Simulation summary

With r2SCAN with HSE06 band edges, we obtain for a vacant N site in ZnAl2GeN4 (I-42m) an E(0/−) - E_VBM of 3.95 eV and an E_CBM - E(0/−) of 0.28 eV.

Calculations on CaLaIrPd (F-43m) with r2SCAN yield a density of electronic states at εF of 0.21 per eV per atom.

Calculations on the (100) Ca2MgAl2Si3O12 surface (P-1) (top layer 2 O, then MgAlO2, from the bulk band edges) with r2SCAN yield a CBM depth below vacuum of 1.9 eV.

Calculations on Cu3V2O8 (copper(II) orthovanadate) (P21/c) with r2SCAN yield a coefficient of thermal expansion (CTE) in the a direction at 300 K of 2.8 ppm/°C, an αb (300 K) of 0.2 ppm/°C and a linear thermal expansion coefficient along the c axis at 300 K of 21.0 ppm/°C.

Calculations on ZrZnGe (Pnma) with r2SCAN yield an unscreened Drude plasma energy of 2.27 eV, a smallest principal value of unscreened ħω_p of 2.10 eV, an energy of the lowest plasmon mode of 16.99 eV, a percentage of solar radiation absorbed by an opaque slab of 45 %, a VLT (10 nm film) of 22 % and a width of the energy range where the principal components of Re ε differ in sign of 0.00 eV.

Calculations on Mg3Al14O24 (Cm) with r2SCAN yield a single-crystal elastic constant C11 of 384 GPa, a single-crystal elastic constant C12 of 90.5 GPa, a single-crystal elastic constant C13 of 116 GPa, a single-crystal elastic constant C22 of 396 GPa, a single-crystal elastic constant C23 of 137 GPa and a single-crystal elastic constant C33 of 346 GPa.

Calculations on HfSi2As2S2 (P-3m1) (temperature: 300) with Boltzmann equation in r2SCAN+D4 yield a mean κ_lat at T = 300 K obtained by solving the phonon Boltzmann equation with r2SCAN force constants of 32.38 W/m·K, a minimum over directions of the lattice thermal conductivity κl at 300 K from r2SCAN Boltzmann transport of 0.99 W/m·K, a r2SCAN+rVV10 anisotropy ratio (max/min) of the lattice thermal conductivity at 300 K of 48.4, a mean relative phonon linewidth at 300 K (dispersion-corrected r2SCAN) of 1.1 % and a ratio of coherence conductivity κc to total lattice thermal conductivity κL at 300 K (BTE with the r2SCAN functional) of 0.22 %.

Calculations on MgZr5Sb3 (P63/mcm) with r2SCAN yield an enthalpy of formation of -0.6 eV per atom.

With r2SCAN, we obtain for Ba2Au6GaSi2 (R-3m) a calculated VBM–CBM gap of 0.0 eV.

With r2SCAN+SOC, we obtain for Cu(NH3)2Br (C2/c) a spin-orbit-induced spin splitting in the valence band of 0.00 meV, a valence-band spin-splitting coefficient α of 0.00 eV Å, an energy separation of the spin-split conduction bands of 0.00 meV and a spin-splitting parameter α of the conduction band of 0.00 eV Å.

With r2SCAN, we obtain for BaPt2SnSb (P21/m) a Drude plasma frequency of 3.77 eV, a Fermi-surface rms average of vF of 5.57 ×10⁵ m/s, a ρλ of 21.7 ×10⁻¹⁶ Ω m², a lowest plasma frequency ωp of 2.12 eV, an ωp,max of 4.64 eV and a figure of merit ρλ along the optimal transport axis of 14.6 ×10⁻¹⁶ Ω m².

Calculations on an Al0.125Ga0.875As0.375Sb0.625/Si0.0625Ge0.875Sn0.0625 heterostructure grown on ZnS0.4Te0.6(110) with HSE06+SOC yield a band offset VBM(Al0.125Ga0.875As0.375Sb0.625) − VBM(Si0.0625Ge0.875Sn0.0625) of -0.143 eV and a calculated band gap of Al0.125Ga0.875As0.375Sb0.625 of 0.822 eV.

With HSE06, we obtain for CuAuCdGeS3Te (P1) a minimum optical phonon frequency ω_min at the Γ point (imaginary modes negative) of 24.18 cm^-1.

With r2SCAN+rVV10, we obtain for NaCaHoBr6 (P-31c) a minimum holmium–bromine bond distance d_min of 2.78 angstrom, a minimum calcium–bromine bond distance d_min of 2.88 angstrom and a minimum sodium–bromine bond distance d_min of 2.97 angstrom.

With HSE06+SOC, we obtain for p-type carriers in Bi2SeS2 (Immm) a 600 K Seebeck coefficient when doped to 1e+18 carriers per cubic centimeter of 325 μV K⁻¹, a 600 K Seebeck coefficient when doped to 1e+19 carriers per cubic centimeter of 342 μV K⁻¹, a 600 K Seebeck coefficient when doped to 1e+20 carriers per cubic centimeter of 187 μV K⁻¹ and a 600 K Seebeck coefficient when doped to 1e+21 carriers per cubic centimeter of 70 μV K⁻¹.

Calculations on DyAl3 (R-3m) with r2SCAN yield a centroid of the Dy-projected phonon DOS of 120 cm^-1 and a centroid of the Al-projected phonon DOS of 241 cm^-1.

Calculations on CuPdGaO4 (Imma) with r2SCAN shifted to the HSE06 gap yield a calculated absorption onset relative to the band gap of 0.38 eV, a threshold energy for direct absorption of 10 per micrometer of 1.29 eV, an α_direct at λ = 589 nm of 59 per μm and an ideal solar cell efficiency for a 0.5 μm thick absorber with direct absorption only of 18.8 %.

With r2SCAN, we obtain for SmPdSi (Pnma) an unscreened Drude plasma energy of 3.66 eV, a smallest principal value of unscreened ħω_p of 3.23 eV, an energy of the lowest plasmon mode of 15.06 eV, a percentage of solar radiation absorbed by an opaque slab of 50 %, a VLT (10 nm film) of 35 % and a width of the energy range where the principal components of Re ε differ in sign of 0.00 eV.

Calculations on ordered YRh2Sn0.5Ge1.5 (P-4m2) with r2SCAN yield a colour parameter L* of 76, an a* value of 3, a CIE 1976 b* coordinate of 8 and a chroma C* of 9.

With r2SCAN+rVV10, we obtain for Hf2ON2 (P1) an enthalpy of formation of -2.5 eV per atom.

Calculations on TiVGa (P4/nmm) with r2SCAN yield a modulus of the vanadium nuclear quadrupole coupling e²Qq/h of 2.10 MHz, a highest ν_NQR(V) of 0.449 MHz, a gallium electric field gradient (Vzz) of -4.01 ×10²¹ V/m², an asymmetry parameter of the electric field gradient at Ga of 0.00, a modulus of the gallium nuclear quadrupole coupling e²Qq/h of 16.6 MHz and a highest ν_NQR(Ga) of 8.30 MHz.

With r2SCAN+U shifted to the HSE06 gap, we obtain for Na3FeB4O9 (P21/m) a n(589 nm) at 25° from the a axis of 1.61, an index of refraction for b-polarized light (589 nm) of 1.63 and an index of refraction at 589 nm for light polarized 15° from the c-axis of 1.66.

Calculations on Hf3SiO8 (P-43m) with HSE06 yield a calculated Eg (direct) of 6.07 eV, a calculated band gap with SOC of 6.03 eV and a calculated minimum vertical band gap in the presence of SOC of 6.06 eV.

With PBEsol, we obtain for Sn2Zn3O5 (R3m) a minimum optical phonon frequency ω_min at the Γ point (imaginary modes negative) of -33.13 cm^-1.

Calculations on Pm-3m PdCu3(100) on F-43m CuI(100), fit 2 with r2SCAN+rVV10 with HSE06 band edges (remark: this method failed a lab check: a barrier's change between two metals on one substrate) yield an electron barrier height of 2.01 eV and a hole barrier height of 0.542 eV.

With r2SCAN+rVV10 with HSE06 band edges, we obtain for the PrOBr(001)/RbNdS2(10-14) heterointerface (remark: 4f levels left out) a band offset VBM(PrOBr) − VBM(RbNdS2) of -2.42 eV and a band offset CBM(PrOBr) − CBM(RbNdS2) of -0.12 eV.

Experiment gives MoIr (Pmma) a volume of 14.64 Å³/atom (diffraction). With HSE06, we obtain for MoIr (P-6m2) a mean atomic volume of 14 Å3/atom.

With r2SCAN, we obtain for a neutral O vacancy in PrGaO3 (Pnma) (O-rich) a ΔEf of 5.7 eV.

Experimentally, Sr9Cu2Zn4O14 (C2/m) has a volume of 15.44 Å³/atom (diffraction). With r2SCAN, we obtain for Sr9Cu2Zn4O14 (C2/m) a mean atomic volume of 15 Å3/atom.

Calculations on Ca5Ag2Sn5 (C2/m) with r2SCAN yield a partial DOS of Ca 3d states at EF per eV and Ca atom of 0.30, a partial DOS of Ag 4d states at EF per eV and Ag atom of 0.074, a partial DOS of Sn 5s states at EF per eV and Sn atom of 0.033 and a partial DOS of Sn 5p states at EF per eV and Sn atom of 0.55.

Calculations on RbSrCl3 (R-3) with HSE06 yield an electron effective mass m* of 0.46 m₀.

Calculations on Re3Zr/amorphous HfO2 with r2SCAN (remark: a learned potential made the glass; this method failed a lab check: effective work function on HfO₂) yield a metal gate effective work function of 3.723 eV.